First-principles data

Ge₃TiO₈ in Pmmm, orthorhombic by PET-OMAD-S (machine-learned potential) (remark: without LO-TO splitting) -> top zone-centre optical mode 809 cm^-1
scheelite-type MoPbO₄, 3 GPa by r2SCAN meta-GGA (remark: without LO-TO splitting) -> top zone-centre optical mode 890 cm^-1; vs expt.: MoPbO4 (tetragonal wulfenite, I41/a) at ambient pressure: highest zone-centre phonon 876 cm⁻¹ (powder, Raman spectroscopy)
ordered Cd₀.₄Hg₀.₆Te in R3m, rhombohedral, under biaxial strain of -3% in the (0001) plane, other dimensions fixed by GGA-PBEsol (remark: without LO-TO splitting) -> top zone-centre optical mode 167 cm^-1
Sr3CaGe2 in Ibam by r2SCAN meta-GGA (remark: without LO-TO splitting) -> top zone-centre optical mode 230 cm^-1
Sb₄AlN₅ in R3m, rhombohedral by GGA-PBEsol (remark: without LO-TO splitting) -> top zone-centre optical mode 713 cm^-1
AlSb by DFT-LDA (remark: without LO-TO splitting) -> top zone-centre optical mode 316 cm^-1; vs expt.: highest zone-centre phonon 319 cm⁻¹ (infrared reststrahlen reflectivity)
ordered In₀.₂₅Ga₀.₇₅P₀.₅As₀.₅ in P3m1, trigonal, 1 GPa by vdW-DF2 (remark: without LO-TO splitting) -> top zone-centre optical mode 329 cm^-1
HfS₂ in R3̄m, rhombohedral by r²SCAN+rVV10 (remark: without LO-TO splitting) -> top zone-centre optical mode 335 cm^-1; vs expt.: HfS2 (P-3m1): highest zone-centre phonon 336 cm⁻¹ (single crystal, Raman scattering)